Simulation summary

| crystal | symmetry | system | functional | remark | result | observed |
|---|---|---|---|---|---|---|
| ScPO3 | R3m | - | MS1 | - | volume per atom 14.6 Å3/atom | - |
| NbMnRu2 | P4/mmm | - | r²SCAN | - | G 112 GPa; Young's modulus E 289 GPa; Poisson coefficient 0.29; crystallographic density Dx 9.88 g/cm³; bulk modulus B 228 GPa; universal elastic anisotropy (AU) 0.16 | - |
| InGa3N4 | Cm | Ga-site vanadium, site 2a at 0.5 0 0.5 | r2SCAN with HSE06 band edges | - | zero-phonon energy for hole capture at a centre of charge +1 1.25 eV; reorganisation energy λ for hole capture by a centre of charge +1 0.50 eV; mean phonon energy of the q → q + 1 hole-capture transition with q = +1 80 meV; lower bound on the electron–phonon coupling strength (Huang–Rhys S) for hole capture at defect charge +1 6.2; classical barrier height Eb for nonradiative h⁺ capture at q = +1 0.29 eV; vertical emission energy for radiative hole capture by the +1 state 0.76 eV | - |
| BaSrCe2O6 | Pmc21 | - | r²SCAN | - | computed energy gap 2.56 eV | - |
| Mg2Mn12P7 | P-6 | - | r²SCAN | metallic, and in good metals electrons carry most of the heat | ratio of bulk to shear moduli (K/G) 1.44; longitudinal sound velocity 5.92 km/s; S-wave velocity VS 3.55 km/s; Debye sound velocity vD 3.93 km/s; θ_Debye 494 K; minimum phonon thermal conductivity 1.3 W/(m·K) | - |
| Ni4B3 | C2/c | - | r²SCAN | - | average partial charge on nickel by Bader partitioning 0.17 e; average partial charge on boron by Bader partitioning -0.22 e | - |
| BaB2GeO6 | R-3 | - | r²SCAN | - | lowest zone-center optical phonon frequency (negative if imaginary) 105.5 cm^-1; directionally averaged lattice thermal conductivity κL at 300 K 6.485 W/(m·K); κ_lat ⊥ c at 300 K 8.074 W/(m·K); lattice thermal conductivity parallel to c (300 K) 3.308 W/(m·K); lattice thermal conductivity (κxx + κyy + κzz)/3 at 300 K with one isotope per element 6.569 W/(m·K) | - |
| As2SeS2 | P21/c | - | r2SCAN + spin-orbit coupling | The undoped crystal's own electrons and holes change the coefficient by 10 μV/K or more up to 10¹⁸ per cm³ at 900 K, and the second set's often at heavier doping and lower temperature too. Those values hang on the gap, and on giving electrons and holes the same relaxation time. r2SCAN usually makes a gap too narrow. HSE06 gives these bands a gap of 1.80 eV | intrinsic Seebeck coefficient at 600 K with DOS scattering -819 μV/K; intrinsic Seebeck coefficient at 900 K with DOS scattering -624 μV/K | - |
| PuSb2 | Cmce | - | r2SCAN+rVV10 | - | crystallographic density Dx 9.71 g/cm³ | - |
| Mg4Ir7Si6 | Im-3m | - | r²SCAN | - | net magnetic moment μ 0.00 μB per atom | - |
| Cd3(BO3)2 | Pnnm | - | r²SCAN | - | mean LO phonon frequency ωLO 53 meV | - |
| MgPb2SnSe4 | C2/m | - | PET-OMat-S (machine-learned potential) | - | volume per atom 27.2 Å3/atom | - |
| CaMoSe4 | I41/a | - | GGA-PBEsol | - | computed energy gap 0.00 eV | - |
| Ba2Ca2SbAsO | I4mm | - | r2SCAN+rVV10 | - | conduction-band effective mass 0.23 m_e | - |
| LaZn11Ga | C2/m | - | r²SCAN | - | number of 5d electrons per lanthanum atom in filled states 3.4; occupied La 5d band centre relative to EF -2.37 eV; number of 4f electrons per lanthanum atom in filled states 0.2; occupied La 4f band centre relative to EF -1.82 eV; number of 3d electrons per zinc atom in filled states 10; occupied Zn 3d band centre relative to EF -7.86 eV | - |
| YThIr2 | Fm-3m | (110) facet, slab: large | r²SCAN | - | *H2O adsorption energy ΔE from r2SCAN -0.96 eV; *NH3 adsorption energy ΔE from r2SCAN -0.93 eV; ΔEad(H2O) − ΔEad(NH3) from DFT with r²SCAN -0.030 eV | - |
| glassy ZrLuYAlOxNy (Zr:Lu:Y:Al = 64:18:11:7, O:N = 68:32) | - | - | r²SCAN | a learned potential made the glass | low-frequency dielectric constant 23.5 | - |
| La3Mg2Ag4 | C2/m | - | r²SCAN | - | volume per atom 25.5 Å3/atom | - |
| YHf3N4 | Cmmm | - | r²SCAN | - | enthalpy of formation -1.93 eV/atom | - |
| BaSrF2 | R-3m | - | LDA | - | incompressibility 51 GPa | - |
| Y3Al5O12 garnet | - | - | rev-vdW-DF2 | - | computed energy gap 4.55 eV | optical gap 6.5 eV (295 K, absorption onset) |
| Pm-3n V3Si(100)/Cmce Ba5Sb4(001), fit 2 | - | - | r2SCAN+rVV10 | - | shortest interatomic distance across the interface 2.63 angstrom; interfacial dipole shift 1.96 eV | - |
| YMnFeGe2 | I-4m2 | - | r²SCAN | - | volume per atom 17.2 Å3/atom | - |
| InSb | Cmcm | at 4 GPa | r²SCAN | - | R(589 nm) 71.75 %; n(589 nm) 3.903; optical extinction coefficient at a wavelength of 589 nm 5.589; n(193 nm) 0.715; optical extinction coefficient at a wavelength of 193 nm 2.254 | InSb (F-43m) at ambient pressure: refractive index 3.99 (single crystal, at 4300 nm) |
| UHTe2 | R3m | - | r2SCAN+rVV10 | - | enthalpy of formation -0.69 eV/atom | - |
| InAl7As5Sb3 | R3m | - | PBE0+SOC | - | computed minimum direct band gap 1.688 eV | - |
| Ta2MoPd | P4/mmm | - | EAM (force field) | without LO-TO splitting | maximum zone-center phonon frequency (no LO-TO splitting) 176 cm^-1 | - |
| Ba2CuAgCd2S5 | Cm | - | r2SCANh+SOC | - | computed minimum direct band gap 2.020 eV | - |
| Ag2Zn2F7 | Fd-3m | (110) facet, top layer a half layer of F, then a half layer of AgZn, a half layer of F and AgZnF3 | r²SCAN | - | E_vac − EF 7.09 eV | - |
| Ba2ZnO3 | C2/c | H_O defect (site 1 of 4), 1 in 12 | r²SCAN | - | lattice parameter a 5.742 angstrom; b-axis lattice constant 11.51 angstrom; lattice parameter c 12.63 angstrom; mean dopant-site bond length (CN = 2) 1.812 angstrom; ΔV_atom/V_atom -0.208 % | - |
| Mo3Ir5 | Amm2 | - | r²SCAN | - | Ir–Ir nearest-neighbor distance 2.70 angstrom; minimum Mo–Ir interatomic distance 2.71 angstrom | - |
| Co3Al3Si | R-3m | - | r²SCAN | - | Al quadrupolar coupling magnitude 11.6 MHz; highest zero-field quadrupole resonance frequency of the Al nuclei 3.34 MHz; electric field gradient (EFG) Vzz at silicon nuclei 3.40 ×10²¹ V/m²; EFG asymmetry parameter η at the Si site 0.00 | - |